Calculated properties

With HSE06, we obtain for TlScS₂ (P6₃/mmc, No. 194) a calculated smallest valence-to-conduction band separation at the same k-point of 2.68 eV, a calculated energy gap including spin-orbit interaction of 1.27 eV and a calculated lowest direct bandgap including spin-orbit interaction of 2.66 eV. In the lab, TlScS2 (P63/mmc) shows a band gap of 1.51 eV (optical).
Calculations on ScAg8Al4 (I4/mmm) with r²SCAN (remark: metallic, and in good metals electrons carry most of the heat) yield a Pugh ratio (K/G) of 2.68, a longitudinal wave velocity of 4.50 km s⁻¹, a sound velocity v_T (shear mode) of 2.25 km s⁻¹, a Debye sound velocity v_D of 2.52 km s⁻¹, a Debye temperature (Θ_D) of 291 K and a minimum phonon thermal conductivity of 0.75 W m⁻¹ K⁻¹.
Calculations on a vacant oxygen site in monoclinic GaAlO₃ (4i site at (0.5, 0, 0.24)) with DD-RSH-CAM (remark: further charges may be stable) yield a (2+/0) defect level above the top of the valence band of 3.33 eV and a (2+/0) defect level below the bottom of the conduction band of 3.69 eV.
Calculations on Li₂HgBr₄ (I4̄2m, No. 121) (at 1 gigapascals) with GGA-PBEsol yield a volume of 26.5 A^3/atom.
Calculations on arsenic replacing germanium in BaGeF₆ (R3̄m, No. 166) with r2SCAN with HSE06 band edges yield a no-phonon line energy for hole trapping by the defect in charge state -1 of 5.07 eV, a relaxation energy for hole capture in charge state -1 of 1.98 eV, an average phonon energy for hole capture in charge state -1 of 52 meV, a S (Huang–Rhys, lower bound) for h⁺ capture at q = -1 of 38.0, a ΔE_b (classical, nonradiative hole capture, q = -1) of 1.20 eV and a peak emission energy E_em for hole capture at charge -1 (if radiative) of 3.09 eV.
With r2SCAN+rVV10, we obtain for a-Ta₀.₆₇Ge₀.₂₄Ba₀.₀₉O₂.₂₄₅ (remark: a learned potential made the glass) an electronic dielectric constant of 3.86 and a static relative permittivity of 16.4.
With r²SCAN, we obtain for Rb₆MgF₈ (Fm3̄m, No. 225) an EFG V_zz (Rb) of 8.53 ×10²¹ V/m², an asymmetry parameter of the electric field gradient at Rb of 0.64, an absolute value of eQV_zz/h at the rubidium nucleus of 27.5 MHz, a Rb NQR frequency ν_NQR (highest line) of 14.7 MHz and an EFG V_zz (Mg) of 0.00 ×10²¹ V/m².
Calculations on Ti₂Ni₂RhIrGa₂ (P4̄m2, No. 115) with r²SCAN yield an EFG V_zz (Ga) of 0.28 ×10²¹ V/m², an absolute value of eQV_zz/h at the gallium nucleus of 1.14 MHz and a Ga NQR frequency ν_NQR (highest line) of 0.571 MHz.
Calculations on Cu₂HgSnS₄ (Pmn2₁, No. 31) (at T = 300 K) with r²SCAN yield a phonon thermal conductivity along the a axis of 2.2 W m⁻¹ K⁻¹, a lattice thermal conductivity along the b axis of 1.7 W m⁻¹ K⁻¹ and a lattice thermal conductivity along [001] of 1.9 W m⁻¹ K⁻¹.
With r²SCAN, we obtain for SrAgAs (P6̄2m, No. 189) a N(E_F) of 0.005 per eV per atom.
With HSE06, we obtain for a random mixed crystal of ZnTeSe (Se fraction 0.756) (F4̄3m, No. 216) a calculated band gap E_g of 2.23 eV.
Calculations on Rb₃In₂I₅ (C2/m, No. 12) with PET-MAD-S 1.6 (machine-learned potential) yield a min. optical phonon freq. at Γ (imag. as negative) of 22.30 cm^-1.